DFT results

HSE06 hybrid DFT run on olivine-type SmNaGeO₄ (remark: 4f moments left out) finished: magnetic moment = 0.00 μB per atom
r²SCAN+U run on Cu3FeCmTi3O12 (R-3) finished: hole mass (in the ab plane) = 1.4 m_e, hole mass (along c) = 1.4 m_e
r2SCAN meta-GGA run on CuEuPrS₃ (Pnma) finished: electrons per atom (filled shells, S 3p) = 4.7, band centre from the valence band top (filled shells, S 3p) = -4.10 eV
DFT (PBEsol) run on Al₂In₃Sb₅ (I-4m2) finished: volume = 32.3 Å³ per atom
r2SCAN meta-GGA run on Ag6AtCl5 (C2/m) finished: energy above hull = 21 meV/atom, density = 6.24 g/cm³, formation energy with spin-orbit coupling = -0.525 eV/atom
r²SCAN+rVV10 run on MgCdSe2 (I-42d), at 300 K finished: frequency below which heat is carried (50%) = 29 cm-1, frequency below which heat is carried (90%) = 78 cm-1
r2SCAN meta-GGA run on kesterite ZnAg₂GeS₄ finished: mean Bader charge (Ag) = 0.45 e, mean Bader charge (Zn) = 0.97 e, mean Bader charge (Ge) = 1.43 e, mean Bader charge (S) = -0.83 e
r²SCAN+rVV10 run on Bi₅Ca₈As (I-4) finished: bulk modulus = 40 GPa
r2SCAN meta-GGA run on RuMgLa (Cmce) finished: unscreened plasma energy of free electrons = 2.17 eV, least unscreened plasma energy over polarisations = 1.83 eV, lowest plasmon = 11.58 eV, sunlight absorbed by an opaque piece = 50 %, daylight through a 10 nm film = 23 %, width of hyperbolic range = 0.00 eV
r²SCAN with HSE06 band edges run on KH₄F₅ (I4₁/a), barium-on-potassium substitution (Ba_K), in the growth that favours it most finished: formation energy with Fermi level at valence band top (charge +1) = -4.56 eV, formation energy with Fermi level at valence band top (charge 0) = 4.07 eV
r²SCAN with HSE06 band edges run on a-ZrO₂ covered by Ir₃Si (remark: a learned potential made the glass; doubtful) finished: hole barrier = 3.27 eV
r²SCAN with HSE06 band edges run on InMgYS₄ (Imma), zinc-on-indium substitution (Zn_In) finished: unpaired electrons (charge +1) = 0.00, unpaired electrons (charge 0) = 1, unpaired electrons (charge -1) = 0.00
r²SCAN+rVV10 run on C₈H₁₂BrN₃O₃S (P2₁) finished: elastic constant (C46) = -1.0 GPa
r²SCAN+SOC run on C₁₆H₁₂N₂O (P-1) finished: r2SCAN gap with the coupling = 2.97 eV
HSE06 hybrid DFT run on TaZr₂C₂ (C2/c) finished: elastic Debye temperature = 538.1 K
DFT (PBEsol) run on AlB2-type TaB2 (P6/mmm), -0.5% uniaxial strain along [0001] finished: volume = 9.0 Å³ per atom; vs experimental value: unstrained TaB2 (P6/mmm): volume = 8.93 Å³/atom (diffraction)